DFT results

PBE gives α-LiAlO₂ a cell volume per atom of 8.3 Å³/atom. Experiment gives LiAlO2 (P41212) a volume of 10.52 Å³/atom (diffraction).
r²SCAN predicts that Pd2O in Pn-3m has a magnetization M of 0.00 μB per atom.